Computed values

compound & space group & case & experiment & functional & remark & result \\
\hline
LiCrV(PO4)2F2 & P1 & - & - & r²SCAN+U shifted to the HSE06 gap & - & index of refraction at 589 nm for light polarized 59° from the c-axis 1.77; refractive index n at 24° from [010] (λ = 589 nm) 1.86; index of refraction at 589 nm along a principal axis tilted 36° from a 2.20 \\
GaCaLiF$_6$ & P$\bar{3}$1c & conduction electrons & - & HSE06 + spin-orbit coupling & - & 600 K Seebeck coefficient when doped to 1e+18 carriers per cubic centimeter -516 μV K⁻¹; 600 K Seebeck coefficient when doped to 1e+19 carriers per cubic centimeter -320 μV K⁻¹; 600 K Seebeck coefficient when doped to 1e+20 carriers per cubic centimeter -143 μV K⁻¹ \\
In$_2$CuRh$_4$Fe & P4/mmm & - & - & r²SCAN & - & main component V$_{zz}$ of the EFG tensor at Fe -0.66 ×10²¹ V/m²; quadrupole asymmetry parameter for iron 0.00; main component V$_{zz}$ of the EFG tensor at Rh -1.76 ×10²¹ V/m²; quadrupole asymmetry parameter for rhodium 0.76; main component V$_{zz}$ of the EFG tensor at Cu 0.00 ×10²¹ V/m² \\
Cu$_4$Rh$_2$La & I4/mmm & point defect $\mathrm{Zr_{La}}$, sublattice concentration 1/4 & - & PET-OMAD-S (machine-learned potential) & - & substitutional energy 0.16 eV \\
BaSnSeS & P63mc & - & - & r²SCAN+rVV10 & - & 5p-projected electron count per Ba site in the occupied bands 6.0; VBM-referenced center of mass of the occupied Ba 5p partial DOS -13.86 eV; 5s-projected electron count per Sn site in the occupied bands 1.8; VBM-referenced center of mass of the occupied Sn 5s partial DOS -6.50 eV; 5p-projected electron count per Sn site in the occupied bands 2.0; 4p-projected electron count per Se site in the occupied bands 4.8 \\
ZrW2O8 & P-3m1 & - & - & r²SCAN+rVV10 & - & hole eff. mass (ab plane) 3.4 mₑ; m$_h$* along c 5.1 mₑ \\
Pt$_2$W & Cmcm & - & - & r²SCAN & - & second-order elastic constant C$_{44}$ 24.0 GPa; second-order elastic constant C$_{55}$ 135 GPa; second-order elastic constant C$_{66}$ 152 GPa \\
Ga$_2$S$_2$Se & Cc & -3% equibiaxial strain in (001) & - & Hartree-Fock & - & mean atomic volume 24.4 Å³ per atom \\
NiGe(001)/CaPdF$_6$(01$\bar{1}$2) & - & - & - & r²SCAN+rVV10 & this method failed a lab check: work of separation & interface separation energy 2.37 J m-2 \\
CaZn2MnF8 & I-4 & - & - & r²SCAN+U & elastically unstable & mass density 4.34 g/cm³ \\
Ruddlesden-Popper barium orthostannate & - & ε = +4.5% along [100], all other strain components zero & - & GW (G0W0@HSE06) & - & computed energy gap 4.62 eV \\
V5W2Al & I4/mmm & - & - & r²SCAN & - & optical absorption per unit volume of a small spherical particle in water between 400 and 700 nm 11 μm²/μm³; optical absorption per unit volume of a small spherical particle in water between 700 and 1350 nm 3.7 μm²/μm³ \\
Al$_3$Rh$_2$FeTi$_3$ & P$\bar{6}$2m & - & - & r²SCAN & - & main component V$_{zz}$ of the EFG tensor at Rh 3.34 ×10²¹ V/m²; quadrupole asymmetry parameter for rhodium 0.01; main component V$_{zz}$ of the EFG tensor at Al 0.68 ×10²¹ V/m²; quadrupole asymmetry parameter for aluminum 0.48; unsigned quadrupole coupling constant (QCC) of Al 2.40 MHz; highest NQR transition frequency for Al 0.691 MHz \\
Np$_2$UNa$_2$S$_6$ & C2/m & - & - & HSE & - & computed E$_g$ (direct) 1.69 eV \\
In$_2$TeSe & I4$_1$/amd & - & - & r²SCAN+rVV10 & - & barycentre of the filled part of the Te 5p band referenced to the Fermi energy -3.60 eV; 4p-projected electron count per Se site in the occupied bands 4.5; barycentre of the filled part of the Se 4p band referenced to the Fermi energy -3.51 eV \\
GeSi$_2$ & P4$_2$/ncm & - & - & r²SCAN & - & E$_{form}$ 0.07 eV per atom \\
BaSr3Ga & C2/m & - & - & r²SCAN & - & E$_{form}$ -0.16 eV per atom \\
Ga$_4$ZnMgO$_8$ & R3m & - & - & r²SCAN+D3(BJ)-ATM & - & average electron effective mass 0.27 mₑ \\
AlSc$_2$P & Cmcm & - & - & GGA-PBEsol & - & E$_{form}$ -0.95 eV per atom \\
Mg4Pd5Au & P4/mmm & - & - & r²SCAN & - & CIE L* 82; CIELAB a* (+ red, − green) 2; CIELAB b* (+ yellow, − blue) 7; metric chroma C*$_{ab}$ 7 \\
NaCl-type tin selenide & - & - & volume 27.27 Å³/atom (diffraction) & GGA-PBEsol & - & mean atomic volume 26.3 Å³ per atom \\
Ga$_2$FeSe$_4$ & I$\bar{4}$ & - & - & PET-OMat-S (machine-learned potential) & without LO-TO splitting & highest optical phonon frequency at Γ 234 cm-1 \\
SnNi$_2$Sr & Pmma & Sn-119 Moessbauer spectrometry & - & r²SCAN & - & δ(Sn) relative to CaSnO$_3$ or SnO$_2$ 1.96 mm/s; Sn Mössbauer ΔE$_Q$ 0.63 mm/s; main component V$_{zz}$ of the EFG tensor at Sn -7.53 ×10²¹ V/m²; quadrupole asymmetry parameter for tin 0.25 \\
CuAu-I ordered InGaAs2 & P-4m2 & - & - & r²SCAN+rVV10 & - & computed Kane energy parameter of the lowest vertical band-to-band transition 9.74 eV \\